Task: estimate the r²SCAN result for V2Mo3Ru in I41/amd (remark: metallic, and in good metals electrons carry most of the heat).
Answer: bulk/shear modulus ratio 2.26, speed of sound (longitudinal) 6.62 km s⁻¹, shear wave velocity 3.49 km s⁻¹, average sound velocity 3.91 km s⁻¹, θ_Debye 477 K and minimal lattice thermal conductivity (k_min) 1.3 W/(m K)

Task: estimate the r²SCAN result for BaCuB2O5 in C2.
Answer: μ_0M_s 0.098 T

Q: What does HSE06+SOC give for valence-band holes in Sc4In2O9 in P-3c1?
A: The 900 K Seebeck coefficient when doped to 1e+18 carriers per cubic centimeter is 852 uV/K, the 900 K Seebeck coefficient when doped to 1e+19 carriers per cubic centimeter is 654 uV/K, the 900 K Seebeck coefficient when doped to 1e+20 carriers per cubic centimeter is 456 uV/K and the 900 K Seebeck coefficient when doped to 1e+21 carriers per cubic centimeter is 259 uV/K.

Q: What does r²SCAN give for Ti10Sb6P in P-31m?
A: The principal component of the electric field gradient at the antimony site is 11.5 ×10²¹ V/m², the EFG asymmetry parameter η at the Sb site is 0.98, the magnitude of the Sb quadrupole coupling constant is 151 MHz, the highest-frequency Sb NQR line is 40.0 MHz, the principal component of the electric field gradient at the phosphorus site is -0.81 ×10²¹ V/m² and the EFG asymmetry parameter η at the P site is 0.00.

Task: estimate the r²SCAN result for CaCoZn3 in Cmcm.
Answer: d ln μ/d ln V of the magnetic moment μ 0.50 and bulk modulus B 67.2 GPa

Q: What does r²SCAN give for Na3MoO3F3 in R3?
A: The elastic tensor component C11 is 93.9 GPa, the elastic tensor component C12 is 39.3 GPa, the elastic tensor component C13 is 32.4 GPa, the elastic tensor component C33 is 71.3 GPa, the elastic tensor component C44 is 28.1 GPa and the elastic tensor component C14 is 2.3 GPa.

Task: estimate the r²SCAN+rVV10 result for a-In20.9Al11.9Ga4.3Si2.4O60.5 (remark: a learned potential made the glass).
Answer: specific mass 5.49 g/cc

Q: What does r²SCAN give for Ce2Rh6H in Fm-3m?
A: The interband contribution to ε2 at 0.5 eV is 21, the interband contribution to ε2 at 0.75 eV is 39, the interband contribution to ε2 at 1 eV is 36, the interband contribution to ε2 at 1.25 eV is 33, the interband contribution to ε2 at 1.5 eV is 41 and the interband contribution to ε2 at 2 eV is 16.

Q: What does r²SCAN give for a (001)-oriented Ni2Cu surface in I4_1/amd (d_slab = 15.7 Å)?
A: The vacuum work function is 4.80 eV.

Q: What does PET-MAD-S 1.6 (machine-learned potential) give for B7P2AsSb4 in R3m?
A: The lowest optical phonon frequency at Γ (imaginary shown as negative) is 57.76 1/cm.

Q: What does r²SCAN give for SrMg2Zn2Si2 in R-3m?
A: The ε1 at 633 nm is 8.0 and the ε2 at 633 nm is 15.

Q: What does MACE-MPA-0 (machine-learned potential) give for TiSiC2 in P-4m2 (uniaxially strained by +2% along [001])?
A: The lowest optical phonon frequency at Γ (imaginary shown as negative) is 112.8 1/cm.

Task: estimate the r²SCAN+rVV10 result for P42/mnm RuO2(101) on Pnma GeS(100).
Answer: minimum atom–atom distance between film and substrate 1.84 Å and dipole-induced potential shift at the interface 1.30 eV

Task: estimate the r²SCAN result for ScZrMnCo3 in R3m.
Answer: μ_0M_s 0.71 T and spin polarization ratio at the Fermi level -34 %

Q: What does r²SCAN give for La2Rh2Zn in P4/mbm?
A: The 450 nm reflectance is 52 %, the 550 nm reflectance is 59 %, the 633 nm reflectance is 55 % and the 650 nm reflectance is 55 %.

Task: estimate the r²SCAN result for Sc2CoCuC in P4/mmm.
Answer: d ln μ/d ln V of the magnetic moment μ 7.49 and bulk modulus B 126 GPa

Task: estimate the r²SCAN result for Au2ZrGa in I4/mmm.
Answer: N(EF) with SOC 0.48 per eV per atom

Task: estimate the r²SCAN result for U3Co4Ge7 in I4/mmm.
Answer: calculated energy gap 0.00 eV

Task: estimate the r²SCAN+rVV10 result for YOBr on WSe2.
Answer: interlayer binding energy 13.2 meV/Å^2, vertical distance between the layers 3.57 Å and interface dipole (ID) -0.0810 eV

Task: estimate the HSE06+D3 result for germanium(IV) fluoride in I-43m (P = 6 GPa).
Answer: a 4.993 Å, volumetric mass density 3.964 g/cc, average nearest-neighbour interatomic distance 1.684 Å, distance from fluorine to the closest atom in its first coordination shell 1.684 Å and distance from F to its farthest first-shell neighbor 1.684 Å
Experimentally, GeF4 (I-43m) at ambient pressure has a = 5.485 Å (diffraction) and a density of 3.148 g/cm³ (solid).

Q: What does r²SCAN+U give for a (010)-oriented LTO La2NiO4 surface (O-terminated, with La beneath, from the bulk band edges)?
A: The surface electron affinity (EA) is 0.95 eV.

Task: estimate the r²SCAN result for AgMgHg2F8 in P-1.
Answer: magnetization M 0.00 Bohr magnetons per atom

Q: What does r²SCAN+U give for PbCo2V2O8 in I41cd?
A: The volume per atom is 12.5 Å³ per atom.

Q: What does PBE0 give for α-beryllium hydride?
A: The volume per atom is 7.8 Å³ per atom.
Measurements on it find a volume of 8.09 Å³/atom (diffraction).